Calculated properties

| compound | symmetry | system | theory | remark | result | lab value |
|---|---|---|---|---|---|---|
| Cu3O4 | P21 | - | r²SCAN+U | - | stabilization energy of the best altermagnetic state over the best non-altermagnetic state -9.6 meV per magnetic atom | - |
| Ra2HgSn | Fm-3m | - | r²SCAN | - | formation energy from the elements -0.64 eV per atom | - |
| Hf2PdCu3 | P4mm | - | r²SCAN | - | formation energy from the elements -0.33 eV per atom | - |
| FeF3 | Pnma | - | r²SCAN+U | - | volume 10.7 Å3/atom | FeF3 (R-3c): volume = 12.98 Å³/atom (diffraction) |
| Sb5Te4 | P-3m1 | - | r²SCAN | - | volume 32.3 Å3/atom | - |
| Ca3MgSc3Te8 | R-3m | - | r²SCAN+rVV10 | - | Fermi-level density of states g(E_F) in the presence of SOC 0.28 per eV per atom | - |
| UIr3B2 | P6/mmm | uniaxial strain ε = +0.5% along [0001] | r²SCAN | - | volume 13.6 Å3/atom | unstrained UIr3B2 (P6/mmm): volume = 13.24 Å³/atom (diffraction) |
| S in place of Si at the interface of CoSi2(111) on Si(111), type B | - | 1.95×10¹⁴ per cm² | r²SCAN | the contact is strongly strained; a lone dopant may differ; an idealized interface; this method failed its lab check | interfacial segregation energy (Si bulk reference) -1.59 eV; interfacial segregation energy relative to bulk CoSi2 -1.72 eV | - |
| NaGa4SiP3 | Cm | - | r²SCAN | - | formation energy from the elements -0.34 eV per atom | - |
| Na3Li3V2F12 | R-3c | - | r²SCAN+U | - | lithium electric field gradient (V_zz) -0.033 ×10²¹ V/m²; EFG asymmetry parameter η at the Li site 0.29; Li NQCC (absolute value) 0.031 MHz; highest nuclear quadrupole resonance frequency of lithium 0.016 MHz | - |
| KCuAm2S4 | Cmcm | - | r²SCAN | - | Fermi-level density of states g(E_F) in the presence of SOC 0.82 per eV per atom | - |
| Sc4Ga3Al | Pmm2 | - | r²SCAN | - | g(E_F) 0.70 per eV per atom | - |
| clinopyroxene ZnSiO3 | - | Si on the Zn site (Si_Zn), 4e site at (0, 0.77, 0.25), most favorable growth conditions for the defect | r²SCAN with HSE06 band edges | further charges may be stable | formation energy (E_F = E_g/2) 0.15 eV | - |
| Cu2CdGeSe3S | Cm | - | r²SCAN | - | ε_∞ 10.8; lattice contribution to the permittivity ε_latt 2.81; real part of the refractive index 3.29; birefringence 0.207; reflectance in the transparent region below the gap 0.285; clamped-ion polarisability 32.5 Å³ per formula unit | - |
| rutile TiO2 | - | Ga-Al pair (Ga_Ti–Al_Ti) | HSE | sensitive to the host's soft mode | total magnetic moment in charge state 0 0 μ_B; total magnetic moment in charge state -2 0 μ_B | - |
| Sc6CuTe2 | P-62m | - | r²SCAN | - | Fermi-level density of states g(E_F) in the presence of SOC 0.93 per eV per atom | - |
| GeTeSe | P1 | - | r²SCAN+rVV10 | - | C44 3.7 GPa; C55 6.3 GPa; C66 9.8 GPa; C14 3.6 GPa; C15 0.7 GPa; C16 -0.4 GPa | - |
| Mn | I-43m | - | r²SCAN | - | zero-point lattice expansion ΔV/V 0.71 % of volume; V(300 K) 14.56 Å3/atom; crystal density (300 K) 6.26 g cm⁻³; static bulk modulus 64 GPa; volumetric elastic modulus at 0 K 63 GPa; volumetric elastic modulus at 300 K 61 GPa | volume = 12.21 Å³/atom (298 K, diffraction), density = 7.43 g/cm³, bulk modulus = 119 GPa (298 K) |
| RbDyZnTe3 | Cmcm | at 300 K | r²SCAN+rVV10 | - | cubic anharmonic force as a percentage of the harmonic force at classical thermal displacements 22; percent 4-phonon contribution to τ⁻¹ of heat-carrying phonons 12; Wigner coherence term as a percentage of total κ_L 7 | - |
| MgCd3S2Te2 | Amm2 | - | HSE | - | density ρ 4.787 g cm⁻³; mean nearest-neighbour (NN) spacing 2.607 Å; cell length a 4.389 Å; unit-cell edge length b 8.749 Å; lattice parameter c 12.30 Å; average distance from S to its 4 nearest neighbors 2.572 Å | - |
| CoAuO2(0001) | P63/mmc | without spin polarization | r²SCAN+rVV10 | - | workfunction 4.90 eV | - |
| GeO2 | C2 | - | r²SCAN | - | energy above the convex hull 130 meV/atom; cohesive energy per atom 4.87 eV per atom; density ρ 3.42 g cm⁻³ | GeO2 (phase not stated): cohesive energy = 340.9 kcal/mol; GeO2 (α, tetragonal, P42/mnm): density = 6.239 g/cm³ (293 K) |
| CuC3NH4I | P-1 | - | r²SCAN+rVV10 | - | energy above the convex hull 189 meV/atom; cohesive energy per atom 4.40 eV per atom; density ρ 3.30 g cm⁻³; SOC-corrected formation energy -0.108 eV per atom | - |
| C14H12BF2NO2 | Cc | - | r²SCAN+rVV10 | - | m_e* 12.00 mₑ | - |